crystal & symmetry & case & functional & result \\
\hline
C₅H₈N₂ & P2₁/c, #14 & - & r²SCAN+SOC & valence spin splitting 0.00 meV; valence spin splitting coefficient α 0.00 eV Å; conduction spin splitting 0.00 meV; conduction spin splitting coefficient α 0.00 eV Å \\
potassium hexafluoroarsenate & R3̄m, #166 & small electron polaron & r2SCAN & trapping energy 1.80 eV; level below conduction band 4.14 eV; distortion energy 2.34 eV; hopping barrier 0.88 eV \\
BaSm2PdO5 & P4/mbm & at 600 K & r2SCAN & cubic forces at classical thermal displacements percent of harmonic 21; four phonon percent of heat carrying phonons scattering 16; tunnelling percent of conductivity 29 \\
V₂FeNi₉ & P4/mmm, #123 & - & r2SCAN & magnetisation 0.55 T; spin polarisation at Fermi level 55 % \\
Na₅AgS₃ & C2/c, #15 & - & HSE06 & calculated least direct gap 2.56 eV; calculated band gap with spin-orbit coupling 2.56 eV \\
SrIrSb₂ & Cmcm, #63 & - & r²SCAN+rVV10 & density 8.45 g/cm³ \\
Na3PO3S & R3c & - & r²SCAN+SOC & valence spin splitting 5 meV; conduction spin splitting 0.00 meV \\
ZrO₂(100) (P4₂/nmc) with an AlGaN₂(100) (Pmc2₁) [wurtzite (11-20)] overlayer & - & - & r²SCAN+rVV10 with HSE06 band edges & valence offset (film less substrate) 1.90 eV; conduction offset (film less substrate) 0.601 eV \\
LaPdCu₂Ga₂ & Cmmm, #65 & - & r2SCAN & elastic constant (C11) 136 GPa; elastic constant (C12) 82.3 GPa; elastic constant (C13) 93.1 GPa; elastic constant (C22) 149 GPa; elastic constant (C23) 79.7 GPa; elastic constant (C33) 184 GPa \\
PdCu2AgAu & C2/m & - & r2SCAN & electrons per atom (filled shells, Pd 4d) 9.5; band centre from the Fermi level (filled shells, Pd 4d) -2.54 eV; electrons per atom (filled shells, Cu 3d) 9.8; band centre from the Fermi level (filled shells, Cu 3d) -2.41 eV; electrons per atom (filled shells, Ag 4d) 9.8; band centre from the Fermi level (filled shells, Ag 4d) -4.95 eV \\
vanadium oxyphosphate & P4/n, #85 & Co substitutional on vanadium & r²SCAN+rVV10 with HSE06 band edges & zero phonon line (hole capture at charge -2) 2.40 eV; relaxation energy (hole capture at charge -2) 0.65 eV; mean phonon energy (hole capture at charge -2) 90 meV; lower bound on the Huang Rhys factor (hole capture at charge -2) 7.2; classical barrier to nonradiative capture (hole capture at charge -2) 1.19 eV; emission peak if radiative (hole capture at charge -2) 1.76 eV \\
CsHgAmSe₃ & Cmcm, #63 & - & r²SCAN+rVV10 & states at Fermi level with spin-orbit coupling 0.48 per eV per atom \\
MgAlAsSe & Pmm2, #25 & temperature: 300 & HSE06 & lattice thermal conductivity in its best direction at 300 K by the Boltzmann equation in HSE06 21.50 W/(m K); mean lattice thermal conductivity with one isotope of each element at 300 K by the Boltzmann equation in HSE06 16.99 W/(m K); share of the heat-carrying phonons' scattering that is by four-phonon collisions at 300 K by the Boltzmann equation in HSE06 14.7 %; free path beyond which half of the heat is carried at 300 K by the Boltzmann equation in HSE06 101.9 nm; lattice thermal conductivity along a at 300 K by the Boltzmann equation in HSE06 21.50 W/(m K); lattice thermal conductivity along b at 300 K by the Boltzmann equation in HSE06 11.75 W/(m K) \\
Ti₄CuGaN₂ & P6̄m2, #187 & - & r2SCAN & energy of formation -1.2 eV per atom \\
SrMnSeO₆ & P312, #149 & - & r²SCAN+U & bulk modulus 118 GPa \\
BaAuGa2Sn & Imm2 & - & r2SCAN & calculated band gap with spin-orbit coupling 0.00 eV \\
V₆O₁₁F & P1, #1 & - & r²SCAN+U shifted to the HSE06 gap & refractive index at long wavelengths 2.70; electronic permittivity 7.32; refractive index at 589 nm 3.00; birefringence at long wavelengths 0.207; birefringence at 589 nm 0.545; onset of direct absorption at 1 per μm 1.73 eV \\
RbLuO₂ & R3̄m, #166 & - & PBEsol ΔSCF, scaled to measurement & estimated energy of Ce³⁺'s lowest 4f-5d absorption 2.19 eV \\
Cs₂PtI₂Br₄ & I4/mmm, #139 & - & r²SCAN+rVV10 & energy above hull 5 meV/atom; cohesive energy 2.98 eV/atom; density 5.38 g/cm³; formation energy with spin-orbit coupling -1.135 eV/atom \\
AgCd₂AlTe₄ & I4̄2m, #121 & - & HSE06 & calculated least direct gap 1.77 eV \\
Th3As4 & I-43d & temperature: 600, bands: hse06, carriers: holes, doping: 19 & strained cells' levels (r²SCAN, without spin-orbit coupling) & holes' deformation potential 2.9 eV \\
Cs2LiGdI6 & Fm-3m & - & r²SCAN+rVV10 shifted to the HSE06 gap & onset of direct absorption at 10 per μm 4.84 eV; direct absorption at 589 nm 0.00 per μm; efficiency of an ideal solar cell 0.5 μm thick by direct absorption 0.2 % \\
Y₂Pt₃Al & P6₃/mmc, #194 & - & r2SCAN & unscreened plasma energy of free electrons 3.56 eV; least unscreened plasma energy over polarisations 2.81 eV; lowest plasmon 14.04 eV; plasmonic quality −ε1/ε2 at 633 nm 0.16; sunlight absorbed by an opaque piece 42 %; daylight through a 10 nm film 26 % \\
Ag₃F & Pmm2, #25 & - & r2SCAN & plasma frequency 5.67 eV; rms Fermi velocity 10.8 ×10⁵ m/s; resistivity times mean free path 17.1 ×10⁻¹⁶ Ω m²; lowest plasma frequency 2.31 eV; highest plasma frequency 6.90 eV; resistivity times mean free path along best axis 11.9 ×10⁻¹⁶ Ω m² \\
HfNb4 & C2/m & - & RPA@r²SCAN & energy of formation 0.0 eV per atom \\
Y₆Co₂Au & Immm, #71 & - & r2SCAN & electrons per atom (filled shells, Y 4d) 2.1; band centre from the Fermi level (filled shells, Y 4d) -1.44 eV; electrons per atom (filled shells, Co 3d) 7.9; band centre from the Fermi level (filled shells, Co 3d) -1.78 eV; electrons per atom (filled shells, Au 5d) 9.5; band centre from the Fermi level (filled shells, Au 5d) -4.87 eV \\
CaIr₄Ge₂ & P4₂/mnm, #136 & - & r2SCAN & states at the Fermi level per eV per atom of its element (Ca 3d) 0.096; states at the Fermi level per eV per atom of its element (Ir 5d) 0.47; states at the Fermi level per eV per atom of its element (Ge 4s) 0.024; states at the Fermi level per eV per atom of its element (Ge 4p) 0.13 \\
LaFe₂Ni₃ & P6/mmm, #191 & - & r2SCAN & magnetisation 0.93 T; spin polarisation at Fermi level -21 % \\
LiFe2CrV2O8 & C2221 & - & r²SCAN+U & calculated least direct gap 1.00 eV \\
ordered Ba₀.₅Sr₀.₅Sn₀.₅Ge₀.₅ & Amm2, #38 & - & LDA (VWN) & density of states within about 0.2 eV of the Fermi level 0.379 states/eV per atom; mean Fermi velocity 4.008 10⁵ m/s \\
LiBiTi₂O₆ & P4mm, #99 & - & PBEsol & calculated smallest direct gap 2.637 eV \\
CaAg₂In & P6₃/mmc, #194 & - & r2SCAN & interband ε2 (0.5 eV) 79; interband ε2 (0.75 eV) 61; interband ε2 (1 eV) 27; interband ε2 (1.25 eV) 14; interband ε2 (1.5 eV) 8.6; interband ε2 (2 eV) 5.2 \\